BaFe$_2$OSe$_2$ (P4/mmm) | DFT-r2SCAN | current spin polarization along the optimal direction: 0.0 % | largest altermagnetic band splitting: 0.00 eV | mean altermagnetic band splitting: 0.000 eV | energy of the lowest non-altermagnetic order relative to the lowest altermagnetic order: -21.2 meV per magnetic atom
HfRu3B (Pm-3m) | DFT-r2SCAN | ρ: 11.95 g/cm^3 | cohesive energy per atom: 6.81 eV per atom | electronic density of states at the Fermi level N(E$_F$): 0.40 per eV per atom
SrOs2O6 (C2/m) | DFT-r2SCAN | mean atomic volume: 14 Å^3/atom
AlN$_2$Y (P3m1), external pressure of 3 GPa | DFT-PBEsol | lattice parameter a: 3.433 angstrom | c-axis length: 5.407 angstrom | ρ: 4.331 g/cm^3 | mean NN distance: 1.966 angstrom | shortest N nearest-neighbour distance: 1.848 angstrom | longest N bond length in the first coordination shell: 2.038 angstrom
ordered Hf$_{0.5}$Ti$_{0.5}$O$_2$ (Pc), uniaxial strain ε = +1% along [100] | optB88-vdW | calculated electronic band gap: 2.9 eV; vs experiment: Hf0.5Ti0.5O2 (orthorhombic, Pbcn): optical gap 3.42 eV (film, annealed, indirect allowed transition, XPS Hf:Ti 0.38:0.62, optical absorption)
theta-Al$_2$Cu (I4/mcm), external pressure of 1.5 GPa | DFT-PBEsol | (V − V$_0$)/V$_0$: -1.330 %
Sn2GePb (Pmm2) | DFT-PBE | density of states within about 0.2 eV of the Fermi energy: 0.132 states/eV per atom
C$_6$H$_6$NBr$_3$ (P2$_1$/m) | r²SCAN+D4 | ρ: 2.48 g/cm^3 | ΔE vs. competing phases: 183 meV per atom
BCsK$_2$P$_2$ (I4/mmm) | DFT-HSE06 | calculated minimum direct energy gap: 2.63 eV
cubic perovskite BaMoO$_3$ | DFT-PBE | maximum local moment m$_{max}$: 0.19 Bohr magnetons | μ$_{0M}$: 0.00 T | magnitude of the spin polarization at the Fermi level: 0.0 % | energy of the lowest non-ferromagnetic order relative to the ferromagnetic state: -1 meV per magnetic atom
ordered Mg$_{0.5}$Zn$_{0.5}$F$_2$ (I4$_1$md) | PBE+D3(BJ) | average electron effective mass: 0.49 mₑ
In$_2$N$_4$ScY (I$\bar{4}$m2) | DFT-PBEsol | calculated electronic band gap: 1.2 eV
dibarium nitride (Ba$_2$N) (R$\bar{3}$m), +6.75% shear, axes [11$\bar{2}$0] and [0001] | revPBE | density of states within about 0.2 eV of the Fermi energy: 0.510 states/eV per atom | average band velocity magnitude at E$_F$: 3.241 10⁵ m/s | strain energy E$_s$: 1.816 meV per atom | σ$_{shear}$: 0.263 GPa
Ga$_3$Zr (I4/mmm) | optB88-vdW | mean atomic volume: 18 Å^3/atom; vs experiment: volume 17.21 Å³/atom (diffraction)
Au$_3$BiF$_6$ (Im$\bar{3}$m) | DFT-r2SCAN | net spin moment: 0.0 μ_B/atom
CaPbPt (Pnma) | DFT-r2SCAN | net spin moment: 0.0 μ_B/atom
CoSiZr (Pnma) | DFT-r2SCAN (remark: the magnetic order is undecided) | maximum local moment m$_{max}$: 0.84 Bohr magnetons | μ$_{0M}$: 0.21 T | magnitude of the spin polarization at the Fermi level: 15 % | energy of the lowest non-ferromagnetic order relative to the ferromagnetic state: 1 meV per magnetic atom
ordered Ge$_{1.5}$Sn$_{1.5}$N$_4$ (P$\bar{6}$), (0001)-plane biaxial strain: +2.4%, cell clamped out of plane | DFT-PBE | strain energy E$_s$: 13.27 meV per atom | average in-plane normal stress (+ tensile, − compressive): 6.213 GPa
thorium oxytelluride (ThOTe) (P4/nmm), without spin polarization | r²SCAN+rVV10 | ρ: 9.58 g/cm^3 | cohesive energy per atom: 6.84 eV per atom; vs experiment: ThOTe (PbFCl type, P4/nmm): density 9.72 g/cm³ (X-ray density, X-ray diffraction)
Cs3Ge3SbCl12 (R3m) | r²SCAN+rVV10 | ρ: 3.07 g/cm^3 | cohesive energy per atom: 3.21 eV per atom
ClCsF$_2$ (I4/mcm) | r²SCAN+rVV10 | calculated electronic band gap: 3.9 eV
CuZr$_2$ (I4/mmm) | DFT-r2SCAN | ρ: 7.05 g/cm^3 | ΔE vs. competing phases: -25 meV per atom | cohesive energy per atom: 5.22 eV per atom | electronic density of states at the Fermi level N(E$_F$): 0.53 per eV per atom
PbSe$_2$Sn (P4/mmm) | DFT (LDA) | mean atomic volume: 26 Å^3/atom
titanium nitride (TiN), uniaxial strain ε = +1% along [111] | DFT-r2SCAN | (ρλ)_ab: 5.950 10⁻¹⁶ Ω m² | ρ$_{0λ}$ along c: 6.171 10⁻¹⁶ Ω m² | strain energy E$_s$: 1.282 meV per atom | σ$_{uniaxial}$ (tensile > 0): 4.468 GPa